Se (space group R-3)
functional: DFT-PBE
D_calc: 3.97 g/cm³
E_hull (compound itself excluded from the hull): 28 meV/atom
cohesive energy: 2.60 eV/atom
lab value: density = 4.71 g/cm³ (rhombohedral Se6); Se (P3121): cohesive energy = 237 kJ/mol (0 K)

Lu2CSe (space group R-3m)
functional: hybrid DFT (HSE06)
calculated bandgap: 0.15 eV

CoBe3Zn2 (space group R-3m)
functional: phonons alone in PBEsol, at 300 K
electron mean free path λ (300 K): 13.0 nm

La2Fe5Ni12 (space group R32)
functional: DFT (r2SCAN)
average volume per atom: 13.2 Å3/atom

AgGeI3 (space group P6322)
functional: r²SCAN+rVV10
magnetization M: 0.00 μB per atom

B3N2As (space group I-4m2)
functional: DFT-PBEsol
elastic constant C33: 520.7 GPa
elastic constant C44: 253.3 GPa
Poisson's ratio ν_H in the Hill approximation: 0.161
empirical-model Hv: 33.77 GPa
aggregate compressional wave velocity V_P: 10.94 km s⁻¹
polycrystalline shear wave velocity: 6.951 km s⁻¹

ordered Sr0.5Ca3.5Pd (space group P4mm)
functional: r²SCAN, from the optical spectrum
plasma frequency ω_p of the free electrons: 2.76 eV

tetragonal Pt2Si, -0.5% isotropic strain within the (001) plane
functional: MACE-MPA-0 (machine-learned potential)
average volume per atom: 15.6 Å3/atom
lab value: unstrained Pt2Si (I4/mmm): volume = 15.49 Å³/atom (diffraction)

Mn3RhPt4 (space group Cmmm)
functional: DFT (r2SCAN)
magnetization M: 0.56 μB per atom

SrTmPb (space group I4/mmm)
functional: PET-OMat, Reuss's bound at 300 K (on a structure that the potential relaxed and DFT didn't)
K_R (300 K, MLIP): 31 GPa

BPS4 (space group I222), +2.4% isotropic strain within the (001) plane
functional: rev-vdW-DF2
strain energy: 6.212 meV/atom
average in-plane stress (tensile positive): 2.014 GPa

KBaPo3 (space group Cmcm)
functional: r²SCAN+rVV10, from the optical spectrum
plasma frequency ω_p of the free electrons: 4.51 eV